When ilmenite NiTiO3 is calculated with harmonic phonons (r2SCAN+U, with PBEsol+U's Born charges), the r2SCAN+U top-to-bottom frequency ratio of the first phonon gap (1 if gapless) is 1, the vibrational zero-point energy at the r2SCAN+U level is 70.4 meV/atom, the S_vib (298 K, r2SCAN+U) is 82.0 J/(mol K) and the harmonic isochoric heat capacity at 298 K from r2SCAN with a Hubbard U correction is 93.5 J/(mol K). Experiment gives NiTiO3 (R-3) a standard entropy of 90.9 J/(mol K) (polycrystal, 298.15 K, heat-pulse calorimetry) and a heat capacity of 99.3 J/(mol K) (298 K).

We ran harmonic phonons (r2SCAN+U, with PBEsol+U's Born charges) on Na3Li3Cr2F12 in Ia-3d and found that its r2SCAN+U top-to-bottom frequency ratio of the first phonon gap (1 if gapless) is 1.11, its vibrational zero-point energy at the r2SCAN+U level is 57.2 meV/atom, its S_vib (298 K, r2SCAN+U) is 438 J/(mol K) and its harmonic isochoric heat capacity at 298 K from r2SCAN with a Hubbard U correction is 406 J/(mol K).